Computed values

## tetragonal Ca1 Cu1 N1 [P4<sub>2</sub>/mmc, tetragonal], Si<sub>N</sub> defect
r2SCAN with HSE06 band edges results
remark: further charges may be stable
charge-state transition level (0/-) referenced to the VBM: 1.09 eV
charge-state transition level (0/-) under the CBM: 0.30 eV

## tetragonal Bi2 Ni1 O6 [P4<sub>2</sub>/mnm, tetragonal], temperature: 300, mass of: Bi, mass: 96.0
Boltzmann equation in the hybrid HSE06, with Bi's mass set to 96 results
remark: without scattering by spins
κ<sub>L</sub> along b at 300 K (BTE, HSE06, one element's mass modified): 14.46 W/(m·K)
κ<sub>ph</sub> parallel to c at 300 K from the Peierls–Boltzmann equation at the HSE06 level, with one element assigned a different mass: 17.25 W/(m·K)

## orthorhombic Ga3 Mg4 Pd1 [Pmm2, orthorhombic]
DFT (r2SCAN) results
unscreened Drude ħω_p: 5.98 eV
lowest principal unscreened plasma frequency: 3.63 eV
lowest plasmon frequency: 12.92 eV
−ε′/ε″ (633 nm): 0.54
solar-weighted absorptance of an optically thick sample: 26 %
light transmittance τ<sub>v</sub> of a 10 nm layer: 16 %

## tetragonal Ru1 Sb4 Y3 [P4/nmm, tetragonal]
r2SCAN+rVV10 results
V/N: 27 Å3/atom

## rhombohedral O8 Pb1 Rb2 Se2 [R-3m, rhombohedral]
MACE-MPA-0 (machine-learned potential) results
elastic stiffness coefficient c<sub>44</sub>: 14.05 GPa
Voigt-Reuss-Hill Poisson ratio ν<sub>VRH</sub>: 0.295
aggregate compressional wave velocity V<sub>P</sub>: 3.113 km s⁻¹
transverse sound velocity v<sub>t</sub> of the polycrystalline aggregate: 1.679 km s⁻¹
θ<sub>D</sub>^el: 214.6 K

## monoclinic ordered HgS<sub>0.25</sub>Se<sub>0.75</sub> [Pm, monoclinic]
r2SCAN-L results
V/N: 30 Å3/atom

## orthorhombic F5 Nb1 O2 [Imm2, orthorhombic]
r2SCAN+rVV10 results
electron effective mass m<sub>e</sub>* along the c direction: 2.2 m_0
electron effective mass along b: 9.8 m_0
electron effective mass along the a axis: 12 m_0

## tetragonal magnesium borohydride [P4<sub>2</sub>nm, tetragonal]
DFT (r2SCAN) results
linear pressure coefficient of E<sub>g</sub>: -79.2 meV/GPa
calculated volume deformation potential of the band gap a<sub>V</sub>: 2.31 eV
calculated hydrostatic deformation potential of the lowest direct gap (dE/d ln V): 2.31 eV
B: 29.2 GPa
observed: bulk modulus = 28.5 GPa (powder, X-ray diffraction under pressure)

## Zr<sub>3</sub>Si<sub>2</sub> on Si(100), with segregated La
DFT (r2SCAN) results
interfacial energy per unit area (γ<sub>int</sub>): 0.56 J m⁻²

## tetragonal Pt1 Te4 Th4 [P4/mcc, tetragonal]
DFT (r2SCAN) results
crystal density: 9.06 g/cm^3
energy relative to competing phases: 188 meV per atom
cohesive energy: 5.46 eV/atom
DOS(E<sub>F</sub>): 0.73 per eV per atom

## Na4Mg3CdZn4Al4S16 [I-4]
DFT (r2SCAN) results
crystal density: 2.73 g/cm^3
energy relative to competing phases: 37 meV per atom
cohesive energy: 3.72 eV/atom

## tetragonal Eu1 Mg2 Si2 [I4/mmm, tetragonal]
DFT (r2SCAN) results
DOS(E<sub>F</sub>): 0.41 per eV per atom

## rhombohedral lanthanum gallate [R-3c, rhombohedral], +1.2% (0001) biaxial strain
DFT (r2SCAN) results
lowest optical phonon frequency at Γ (imaginary shown as negative): 59.97 cm⁻¹
average high-frequency dielectric constant: 4.666
zero-frequency electronic refractive index (directional average): 2.160
optical anisotropy Δn (n<sub>e</sub> − n<sub>o</sub>): -0.060

## Ti6Ni7Ga16 [Fm-3m]
DFT (r2SCAN) results
4p-projected electron count per Ga site in the occupied bands: 2.3
occupied Ga 4p band centre relative to E<sub>F</sub>: -4.20 eV

## orthorhombic Co3 Sc2 Si4 [Cmce, orthorhombic]
DFT (r2SCAN) results
first-neighbor distance r(Co–Si): 2.30 Å
first-neighbor distance r(Sc–Co): 2.72 Å

## tetragonal N1 Ta1 Ti1 [P4/mmm, tetragonal]
DFT (r2SCAN) results
first-neighbor distance r(Ti–N): 2.07 Å
first-neighbor distance r(Ta–N): 2.21 Å

## monoclinic Pb6 S2 Se1 Te3 [C2/m, monoclinic], +1.5% biaxial strain parallel to (001), zero out-of-plane strain
hybrid DFT (HSE06) results
calculated direct band gap: 1.137 eV
median photon energy hν for optical transitions: 2.790 eV

## Pr3Mn4Sn4 [Immm]
DFT (r2SCAN) results
DOS(E<sub>F</sub>): 0.52 per eV per atom

## monoclinic As1 Ba6 Br3 Sb2 [C2/m, monoclinic]
r2SCAN+rVV10 results
ΔH<sub>f</sub>: -1.8 eV/atom

## Ba2HfSe4 [I4/mmm], electrons
HSE06 + spin-orbit coupling results
thermoelectric power at 900 K and a carrier density of 1e+18 cm⁻³: -519 uV/K
thermoelectric power at 900 K and a carrier density of 1e+19 cm⁻³: -327 uV/K
thermoelectric power at 900 K and a carrier density of 1e+20 cm⁻³: -134 uV/K

## hexagonal ordered Ba<sub>0.5</sub>Ca<sub>0.5</sub>As [P-6m2, hexagonal], hole carriers
r2SCAN + spin-orbit coupling results
remark: The undoped crystal's own electrons and holes change the coefficient by 10 μV/K or more up to 10¹⁸ per cm³ at 300 K, up to 10¹⁹ at 600 K and up to 10²⁰ at 900 K, and the second set's often at heavier doping and lower temperature too. Those values, of which some even have their sign reversed, hang on the gap, and on giving electrons and holes the same relaxation time. r2SCAN usually makes a gap too narrow. HSE06 gives these bands a gap of 0.44 eV
max. power factor/τ (Seebeck magnitude ≥ 100 μV/K, T = 300 K): 3.4 ×10¹⁰ W/(m K² s)
max. power factor/τ (Seebeck magnitude ≥ 100 μV/K, T = 600 K): 14 ×10¹⁰ W/(m K² s)

## Zr2Rh5Pt [Pbam]
DFT (r2SCAN) results
CIELAB lightness: 75
a*: 2
CIELAB b* (+ yellow, − blue): -8
C*: 8

## rhombohedral Ca1 K3 Te7 Y3 [R3m, rhombohedral]
r2SCAN+rVV10 results
remark: the crystal is unstable
energy required to release Te as the elemental solid: 3.14 eV per Te atom

## orthorhombic yttrium oxytelluride [Fddd, orthorhombic]
DFT (r2SCAN) results
stiffness matrix element C<sub>11</sub>: 138 GPa
stiffness matrix element C<sub>12</sub>: 79.5 GPa
stiffness matrix element C<sub>13</sub>: 90.3 GPa
stiffness matrix element C<sub>22</sub>: 202 GPa
stiffness matrix element C<sub>23</sub>: 65.3 GPa
stiffness matrix element C<sub>33</sub>: 180 GPa

## orthorhombic Ca3 N3 Os1 [Cmcm, orthorhombic]
DFT (r2SCAN) results
largest atom-resolved magnetic moment: 0.28 μ_B
saturation magnetization: 0.00 T
abs(P(E<sub>F</sub>)): 0.00 %
E(lowest non-FM order) − E(FM): -33 meV per magnetic atom

## tetragonal palladium monosilicide [I4/mmm, tetragonal]
DFT (r2SCAN) results
V/N: 20 Å3/atom
observed: PdSi (Pnma): volume = 14.51 Å³/atom (diffraction)

## Mg2MnGaN4 [Pmn21]
hybrid DFT (HSE06) results
calculated smallest direct gap: 1.83 eV

## tetragonal Cl2 F4 Pt1 Rb2 [I4/mmm, tetragonal]
DFT (r2SCAN) results
ΔE(VB1–VB2): 0.00 eV

## β-Ca<sub>3</sub>Al<sub>2</sub>N<sub>4</sub>, Mg<sub>Al</sub> defect
r2SCAN with HSE06 band edges results
remark: further charges may be stable
zero-phonon line (ZPL) for electron capture at q = 0: 3.00 eV
Franck-Condon shift d<sub>FC</sub> for capture of an electron by a center of charge 0: 0.60 eV
average phonon energy ⟨ħω⟩ for electron trapping at a defect of charge 0: 62 meV
S (Huang–Rhys, lower bound) for e⁻ capture at q = 0: 9.6
classical nonradiative multiphonon (NMP) barrier for electron capture in charge state 0: 2.42 eV
peak photon energy emitted if electron capture by the 0 charge state is radiative: 2.40 eV

## (010)-oriented orthorhombic Fe1 Pt5 surface [Cmmm, orthorhombic], outermost layer 2 Pt, subsurface FePt
DFT (r2SCAN) results
outward displacement of the outermost Pt atoms relative to the slab centre: -0.05 Å

## monoclinic Au8 Cu2 Ni1 [C2/m, monoclinic]
DFT (r2SCAN) results
bare plasma frequency ω<sub>pl</sub>: 5.70 eV
root mean square (RMS) electron velocity on the Fermi surface: 7.30 ×10⁵ m/s
figure of merit ρ<sub>0λ</sub>: 11.7 ×10⁻¹⁶ Ω m²
ω<sub>p</sub>,min: 5.43 eV
maximum Drude plasma frequency: 6.05 eV
figure of merit ρλ along the optimal transport axis: 10.7 ×10⁻¹⁶ Ω m²

## BN [F-43m]
DFT (r2SCAN) results
temperature coefficient of the conduction band edge at 300 K (fixed lattice): -0.07 meV/K
ZPR_c at fixed lattice constants: -211 meV
fixed-lattice ΔE<sub>CBM</sub>(300 K): -217 meV